Computed values

C₈H₈Cl₂CoN₄ (I4₁22) was studied in r2SCAN+rVV10, where its hull distance equals 223 meV atom⁻¹, its cohesive energy Ec equals 4.81 eV atom⁻¹ and its ρ_calc equals 1.84 g/cm³. Within r2SCAN+rVV10, WZ InP is found to have a bulk modulus B0 of 70 GPa. Experimentally, InP (zincblende, F-43m) has a bulk modulus of 71.1 GPa (ultrasonic). Within r2SCAN+rVV10, MnSb2Te4 (C2/m) is found to have a mean net atomic charge of Mn from Bader analysis of 0.99 e, a mean net atomic charge of Sb from Bader analysis of 0.62 e and a mean net atomic charge of Te from Bader analysis of -0.56 e. the (101) Cu2 F8 Zr1 surface (I422) (d_slab = 4.7 Å) was studied in SevenNet-l3i5 (machine-learned potential), where its E_surf equals 0.3 J/m². Within r²SCAN, C1 Ge8 Si3 (P3m1) is found to have an average volume per atom of 20 Å^3/atom. Within r2SCAN+SOC, free holes in F10 In3 Tl1 (Pmma) (remark: The holes are so heavy that they may hop rather than move in bands, which the calculation assumes) is found to have a thermopower S with 1e+18 carriers/cm³ at 900 K of 818 μV K⁻¹, a thermopower S with 1e+19 carriers/cm³ at 900 K of 620 μV K⁻¹, a thermopower S with 1e+20 carriers/cm³ at 900 K of 421 μV K⁻¹ and a thermopower S with 1e+21 carriers/cm³ at 900 K of 218 μV K⁻¹. Within r²SCAN, Au4 La1 Pd1 (P6̄m2) is found to have a ħω_p (intraband, unscreened) of 4.62 eV, a minimum unscreened plasma energy over polarizations of 3.74 eV, a lowest plasmon energy of 23.57 eV, a plasmonic figure of merit −ε′/ε″ at 633 nm of 0.19, an αs (opaque sample) of 36 % and a daylight transmission at 10 nm thickness of 34 %. In2 Ni3 O8 Sb1 (R3̄m) (double counting: following, bands: r2scan, kelvin: 600, wavelength: 5000) was studied in r2SCAN+DMFT at 600 K with no U on the anions, paramagnetic, from the conductivity under 0.5 eV, where its DMFT plasma frequency from the optical conductivity below 0.5 eV equals 2.66 eV. Within PET-OMAD-S+D3(BJ) (machine-learned potential), Hf4 Se10 Zr1 (C2/m) is found to have a bulk modulus B0 of 43 GPa. Within r2SCAN+U+rVV10 and HSE06, F4 Mn1 N2 (C2/m) is found to have a static εr of 4. Within PBEsol+DMFT, Hf1 Ni1 O6 Sr2 (P4/mmm) (biaxial ε∥ = -2.25%, (110) plane) is found to have a largest local d moment surviving at long times in the paramagnet of 0.192 μ_B, a largest instantaneous d-shell moment m_inst of 1.230 μ_B and a ratio of the quasiparticle effective mass to the band mass of 1.167. Within r²SCAN, Al2 Y3 (P4₂/mnm) is found to have a one-dimensional r.m.s. amplitude of vibration of yttrium atoms at 0 K of 0.043 Å and a one-dimensional r.m.s. amplitude of vibration of aluminum atoms at 0 K of 0.057 Å. Within r²SCAN, Ni1 Ru1 Sn2 Ta2 (I4̄2d) is found to have a root-mean-square displacement of tantalum along the c axis at 298 K of 0.059 Å, an rms thermal displacement of Ta atoms normal to the c axis at 298 K of 0.059 Å, a root-mean-square displacement of nickel along the c axis at 298 K of 0.065 Å, an rms thermal displacement of Ni atoms normal to the c axis at 298 K of 0.065 Å, a root-mean-square displacement of ruthenium along the c axis at 298 K of 0.057 Å and an rms thermal displacement of Ru atoms normal to the c axis at 298 K of 0.056 Å. Within r²SCAN, Ca1 Ga6 Ni4 (P6̄m2) is found to have a shear elastic modulus of 50.4 GPa, a tensile modulus of 132 GPa, a Poisson ratio of 0.31, a ρ_calc of 7.14 g/cm³, a hydrostatic bulk modulus of 118 GPa and a universal anisotropy of 0.04. Within r²SCAN, skutterudite-type FeAs₃ is found to have a shear elastic modulus of 78 GPa and a tensile modulus of 187 GPa. Within r2SCAN+SOC, Br3 Cs2 I1 Sn1 (I4mm) is found to have an electronic band gap at the r2SCAN+SOC level of 1.08 eV. Within r2SCAN shifted to the HSE06 gap, Ir1 Mg2 O6 Zn1 (R3) is found to have a static refractive index n(0) of 2.57, an electronic contribution to the dielectric constant of 6.58, a n at 589 nm of 3.47, a double refraction at long wavelengths of 0.108, a birefringence Δn at 589 nm of 0.510 and a direct absorption edge (α = 1 μm⁻¹) of 2.02 eV. Within r²SCAN, Ni1 Rh1 Si1 (Pnma) is found to have a wavelength at the reflectance minimum of 460 nm and a dip reflectance of 42 %. Within r²SCAN, LaRuGa (C2/m) is found to have an E_form of -0.5 eV atom⁻¹. Within HSE, a free-standing 2D crystal of Pt2 S1 Se3 (remark: doubtful) is found to have an IP of 6.4 eV. Within r²SCAN, Ag7 Mg2 Sn2 (C2/m) is found to have a reflectivity (450 nm) of 67 %, a reflectivity (550 nm) of 64 %, a reflectivity (633 nm) of 68 % and a reflectivity (650 nm) of 68 %. Within r²SCAN, Hf1 O8 Zr3 (P1) (remark: without LO-TO splitting) is found to have a highest optical phonon frequency at Γ of 729 cm⁻¹. Within HSE, Mo1 S5 Se1 Ta2 (Cm) is found to have a calculated E_gap of 0.0 eV. Pb1 S2 Te3 Zn4 (Cm) was studied in PET-OMAD-S (machine-learned potential), where its lowest zone-centre optic mode frequency (negative when imaginary) equals 22.70 cm⁻¹. P4 Rh4 Sc3 (Immm) was studied in r²SCAN, where its reflectivity (450 nm) equals 49 %, its reflectivity (550 nm) equals 49 %, its reflectivity (633 nm) equals 46 % and its reflectivity (650 nm) equals 45 %. Within r²SCAN, Pt1 Rh1 Ta6 (Pm3̄) is found to have a Ta 5d orbital occupancy per atom of 4.0, an occupied Ta 5d band center relative to the Fermi level of -2.63 eV, a Rh 4d orbital occupancy per atom of 8.1, an occupied Rh 4d band center relative to the Fermi level of -3.51 eV, a Pt 5d orbital occupancy per atom of 8.7 and an occupied Pt 5d band center relative to the Fermi level of -4.79 eV. Within r2SCAN+SOC, Cl6 Na1 Sc1 Tl2 (P2₁/c) is found to have a SOC-induced valence-band spin splitting of 0.00 meV, a VB spin-splitting coefficient α of 0.00 eV Å, a spin splitting of the conduction band of 0.00 meV and a conduction-band spin-splitting coefficient α of 0.00 eV Å. ullmannite-type BiIrS was studied in r2SCAN, from the elastic constants, where its longitudinal elastic wave velocity of the polycrystalline aggregate equals 4.50 km/s, its transverse elastic wave velocity vt of the polycrystalline material equals 2.59 km/s and its elastic Debye temperature equals 316 K. Within r²SCAN, Mg3N2 (P63/mmc) is found to have an average volume per atom of 13 Å^3/atom. the (101̄1) Al1 Bi1 Mg14 surface (P6̄m2) was studied in r²SCAN, where its E_surf equals 0.6 J/m². alpha-PbO (P4/nmm) (+2% uniaxial strain along [110]) was studied in DFT-LDA, where its average volume per atom equals 19 Å^3/atom. Experimentally, unstrained PbO (P4/nmm) has a volume of 19.83 Å³/atom (295 K, diffraction). Within r²SCAN, MgIr5 (R32) is found to have a mean net atomic charge of Mg from Bader analysis of 1.64 e and a mean net atomic charge of Ir from Bader analysis of -0.33 e.